| Element | Electron affinity (kJ/mol) |
|---|---|
| phosphorus (P) | 72 |
| sulfur (S) | 200 |
| chlorine (Cl) | 349 |
| argon (Ar) | unbound |